{"formula": "Tl2Ni(H2P2O7)2·2H2O", "sg": "P-1", "xc": "r2SCAN+U+rVV10", "elastic stiffness C24 [GPa]": 1.3, "elastic stiffness C25 [GPa]": 6.5, "elastic stiffness C26 [GPa]": -6.3, "elastic stiffness C34 [GPa]": 3.8, "elastic stiffness C35 [GPa]": 5.8, "elastic stiffness C36 [GPa]": 0.2}
{"formula": "monoclinic Al₃As₂GaP₂", "sg": "Pm", "xc": "r2SCAN", "atomic volume [Å³ per atom]": 22}
{"formula": "orthorhombic BaGe₆Ir₄", "sg": "Fmm2", "xc": "r2SCAN", "450 nm reflectance [%]": 48, "550 nm reflectance [%]": 47, "633 nm reflectance [%]": 47, "650 nm reflectance [%]": 46}
{"formula": "C", "sg": "Fd-3m", "case": "Ge on C's site next to N on C's site", "xc": "HSE06", "E_bind (Fermi level at the valence band maximum, positive = bound) [eV]": 1.17, "E_bind (Fermi level in the middle of the gap, positive = bound) [eV]": 1.17, "E_bind (Fermi level at the conduction band minimum, positive = bound) [eV]": 1.27, "E_bind (neutral pair from neutral constituents, positive = bound) [eV]": 1.01}
{"formula": "orthorhombic Al₃Zn₅", "sg": "Cmmm", "xc": "r2SCAN", "CIELAB lightness L*": 89, "CIELAB a* (+ red, − green)": 3, "b*": -7, "CIELAB chroma": 7}
{"formula": "monoclinic Cs₃La₂Se₆Tb", "sg": "C2/m", "xc": "r2SCAN+rVV10", "remark": "4f levels left out", "computed direct band gap [eV]": 2.58}
{"formula": "orthorhombic GaIr₅Sc₆", "sg": "Immm", "xc": "r2SCAN", "mean Sc Bader volume [Å³]": 9.8, "mean Ir Bader volume [Å³]": 24.9, "mean Ga Bader volume [Å³]": 19.4}
{"formula": "hexagonal BaRbSb", "sg": "P6₃/mmc", "xc": "r2SCAN + SOC", "valence-band spin splitting [meV]": 0.00, "valence-band spin-splitting coefficient α [eV Å]": 0.00, "CB spin splitting [meV]": 0.00, "conduction-band spin-splitting constant α [eV Å]": 0.00}
{"formula": "α-silver orthovanadate", "xc": "r2SCAN + SOC", "remark": "The undoped crystal's own electrons and holes change the coefficient by 10 μV/K or more up to 10¹⁸ per cm³ at 900 K, and the second set's often at heavier doping and lower temperature too. Those values hang on the gap, and on giving electrons and holes the same relaxation time. r2SCAN usually makes a gap too narrow. HSE06 gives these bands a gap of 2.03 eV", "intrinsic carrier concentration at 600 K [per cm³]": 4.5e+15, "intrinsic carrier concentration at 900 K [per cm³]": 3.4e+17}
{"formula": "Y3AlO6", "sg": "Cmc21", "case": "interstitial Y", "xc": "DD-RSH-CAM", "E(3+/2+) - E_VBM [eV]": 5.56, "E_CBM - E(3+/2+) [eV]": 1.95, "E(2+/+) - E_VBM [eV]": 6.16, "E_CBM - E(2+/+) [eV]": 1.35, "E(+/0) - E_VBM [eV]": 6.47, "E_CBM - E(+/0) [eV]": 1.04}
{"formula": "trigonal Ag₄Au₃Cu₂Sn₃", "sg": "P3m1", "xc": "r2SCAN", "DOS near E_F (about ±0.4 eV) [states/eV per atom]": 0.330}
{"formula": "orthorhombic BaMnS₃Sr", "sg": "Pnma", "case": "at 300 kelvin", "xc": "r2SCAN+rVV10", "phonon thermal conductivity along the a axis [W/m-K]": 1.4, "b-axis lattice thermal conductivity [W/m-K]": 2.8, "lattice part of the thermal conductivity along c [W/m-K]": 1.4}
{"formula": "orthorhombic As₃GaMg₃", "sg": "Pnma", "xc": "r2SCAN", "m_e* [mₑ]": 0.30}
{"formula": "hexagonal Ga₃Sc₁₀Te₃", "sg": "P6̄2m", "xc": "r2SCAN+rVV10", "atomic volume [Å³ per atom]": 21}
{"formula": "hexagonal LaPtSn", "sg": "P6̄m2", "case": "-2.4% isotropic strain within the (112̄0) plane", "xc": "HSEsol", "atomic volume [Å³ per atom]": 24, "experimental value": "unstrained LaPtSn (Pnma): volume = 23.63 Å³/atom (diffraction)"}
{"formula": "triclinic C₁₈H₁₂F₄", "sg": "P1̄", "case": "-2% axial strain in the [010] direction", "xc": "rVV10", "remark": "doubtful", "m_e* [mₑ]": 1.91}
{"formula": "orthorhombic Co₂F₂O₃Se", "sg": "Pnma", "xc": "r2SCAN+U", "mean atoms-in-molecules (AIM) charge on Co [e]": 1.51, "mean atoms-in-molecules (AIM) charge on Se [e]": 2.10, "mean atoms-in-molecules (AIM) charge on O [e]": -1.17, "mean atoms-in-molecules (AIM) charge on F [e]": -0.80}
{"formula": "tetragonal magnesium germanium nitride (MgGeN₂)", "sg": "I4̄2d", "case": "Ge-on-N antisite, atomic chemical potentials pinned by the products of host decomposition", "xc": "r2SCAN with HSE06 band edges", "defect formation energy ΔH_D,q (q = +2, E_F = E_V) [eV]": 2.35, "defect formation energy ΔH_D,q (q = +1, E_F = E_V) [eV]": 3.18, "defect formation energy ΔH_D,q (q = 0, E_F = E_V) [eV]": 4.79, "defect formation energy ΔH_D,q (q = -1, E_F = E_V) [eV]": 7.58}
{"formula": "IrSiTe", "sg": "P21/c", "xc": "HSE06 + SOC", "intrinsic Seebeck coefficient at 900 K [uV/K]": 341}
{"formula": "orthorhombic GdO₃Ti", "sg": "Pnma", "xc": "r2SCAN", "mass density [g cm⁻³]": 7.16, "energy relative to competing phases [meV/atom]": 2, "atomisation energy per atom [eV per atom]": 6.94}
{"formula": "monoclinic FrHo₅S₈", "sg": "C2/m", "xc": "HSE06", "remark": "4f levels left out", "computed direct band gap [eV]": 3.16, "computed band gap including spin-orbit coupling [eV]": 2.95, "computed minimum direct band gap with spin-orbit coupling [eV]": 3.12}
{"formula": "CrPt4Cu3", "sg": "I4/mmm", "xc": "r2SCAN", "magnetisation μ_0M [T]": 0.34, "degree of spin polarisation at the Fermi energy [%]": 17}
{"formula": "Ca4P2Te", "sg": "I-42d", "case": "holes", "xc": "r2SCAN + SOC", "S (900 K, doping 1e+18 cm⁻³) [uV/K]": 628, "S (900 K, doping 1e+19 cm⁻³) [uV/K]": 430, "S (900 K, doping 1e+20 cm⁻³) [uV/K]": 243, "S (900 K, doping 1e+21 cm⁻³) [uV/K]": 99}
{"formula": "tetragonal Fe₆RhSi (111) surface", "sg": "P4/mmm", "xc": "r2SCAN", "work function [eV]": 4.5}
{"formula": "orthorhombic CoNiSi", "sg": "Pnma", "case": "at p = 15 GPa", "xc": "r2SCAN", "atomic volume [Å³ per atom]": 10}
{"formula": "tetragonal Na₆O₅Sn", "sg": "I4mm", "xc": "r2SCAN", "mean Na Bader volume [Å³]": 8.6, "mean Sn Bader volume [Å³]": 12.2, "mean O Bader volume [Å³]": 18.6}
{"formula": "trigonal O₆Ru₂Sr", "sg": "P3̄1m", "case": "-0.75% isotropic strain within the (112̄0) plane", "xc": "PBEsol", "strain energy E_s [meV/atom]": 0.743, "average in-plane stress (σ_xx + σ_yy)/2 (tensile > 0) [GPa]": -0.896}
{"formula": "tetragonal CrCu₄Te₄", "sg": "I4̄2m", "xc": "r2SCAN", "total magnetic moment per atom [Bohr magnetons per atom]": 0.3}
{"formula": "tetragonal scandium oxyfluoride (ScOF)", "sg": "P4₁2₁2", "xc": "r2SCAN", "closest Sc–O contact distance [Å]": 1.95, "closest Sc–F contact distance [Å]": 2.13}
{"formula": "monoclinic bismuth telluride (Bi₂Te₃)", "sg": "P2₁/m", "xc": "PET-OMat-S (machine-learned potential)", "remark": "without LO-TO splitting", "highest optical phonon frequency at Γ [cm⁻¹]": 130, "experimental value": "Bi2Te3 (tetradymite, R-3m): highest zone-centre phonon = 134 cm⁻¹ (Raman spectroscopy)"}
{"formula": "triclinic potassium orthogermanate (K₄GeO₄)", "sg": "P1̄", "case": "mobile electrons", "xc": "r2SCAN + SOC", "S (300 K, doping 1e+18 cm⁻³) [uV/K]": -394, "S (300 K, doping 1e+19 cm⁻³) [uV/K]": -204, "S (300 K, doping 1e+20 cm⁻³) [uV/K]": -64}
{"formula": "Y2IrSn4", "sg": "Amm2", "xc": "r2SCAN", "Sn 5p orbital occupancy per atom": 2.7, "centroid of the occupied Sn 5p PDOS (E_F = 0) [eV]": -3.15}